First-principles data

CaSnF6 [Fm-3m, no. 225], electrons in the conduction band by r2SCAN + SOC → 300 K Seebeck coefficient when doped to 1e+18 carriers per cubic centimeter -455 μV K⁻¹, 300 K Seebeck coefficient when doped to 1e+19 carriers per cubic centimeter -261 μV K⁻¹, 300 K Seebeck coefficient when doped to 1e+20 carriers per cubic centimeter -97 μV K⁻¹, 300 K Seebeck coefficient when doped to 1e+21 carriers per cubic centimeter -23 μV K⁻¹
zirconium diselenide/MoxW1−xS2 (x = 0.25) van der Waals heterostructure by r2SCAN+rVV10 → E_bind 15.6 meV/Å², d_interlayer 3.42 Å, interfacial dipole step ΔV 0.0410 eV
CoRhP [P4/nmm, no. 129] by DFT-r2SCAN → plasma frequency 2.54 eV, square root of the mean-square Fermi velocity 2.27 ×10⁵ m/s, electrical resistivity times electron MFP 18.4 ×10⁻¹⁶ Ω m², minimum plasma frequency 2.22 eV, largest principal plasma frequency 2.68 eV, ρ0λ along the best axis 16.0 ×10⁻¹⁶ Ω m²
nickel oxide [I4/mmm, no. 139], parallel spins by DFT (LDA) (remark: doubtful) → cell volume per atom 8.3 Å³/atom [experiment: NiO (Fm-3m): volume 9.12 Å³/atom (diffraction)]
Ba2MgTaO6 [Fm-3m, no. 225] by DFT-r2SCAN → calculated band gap Eg 0.00 eV
ZrMnIr [Imma, no. 74], (1 0 1)-oriented surface, top layer a half-occupied layer of Mn, then Zr by DFT-r2SCAN → workfunction 3.52 eV
Ta3V8Sn [P3m1, no. 156] by DFT-r2SCAN → Bader volume averaged over Ta sites 18.0 Å^3, Bader volume averaged over V sites 13.1 Å^3, Bader volume averaged over Sn sites 21.7 Å^3
Fe3Sn [P6_3/mmc, no. 194], (10-10) biaxial strain, ε = -0.5% by DFT-HSE06 → mean density of states in a window of roughly ±0.2 eV centred on EF 0.316 states/eV per atom, degree of spin polarisation around EF -24.31 %, highest spin magnetic moment among all atomic sites 3.072 Bohr magnetons [experiment: unstrained Fe3Sn (D0_19, P63/mmc): ordered moment 2.27 μB (for Fe, 77 K)]
DyCu3S3 [R-3, no. 148] by DFT-r2SCAN → valence-band separation Ev1 − Ev2 0.00 eV
KOsH2Br8 [P-1] by r2SCAN+rVV10 → magnetic moment 0.00 Bohr magnetons per atom
Pb2Pr4I3 [P-3m1, no. 164] by r2SCAN with the coupling to phonons → electronic heat capacity coefficient γel (r2SCAN functional) 9.74 mJ/(mol K²)
WReS3Se [Cm, no. 8], freestanding sheet, layer count 1 by r2SCAN+D3(BJ) → cleaving energy 0.48 J/m^2
PbYF7 [P2_1, no. 4] by DFT-r2SCAN → E above hull 5 meV/atom, atomization energy per atom 4.60 eV/atom, mass density 5.10 g cm⁻³, formation energy with SOC -3.112 eV/atom
LiNiPd2 [P4/mmm, no. 123] by DFT-PBEsol → formation enthalpy -0.20 eV/atom
Nb2RhIrSn2 [Pm, no. 6] by DFT-r2SCAN → formation enthalpy -0.62 eV/atom
Er2FeSi2 [C2/m, no. 12] by DFT-r2SCAN → erbium 5d density of states at the Fermi energy per eV per erbium atom 0.44, iron 3d density of states at the Fermi energy per eV per iron atom 0.58, silicon 3p density of states at the Fermi energy per eV per silicon atom 0.11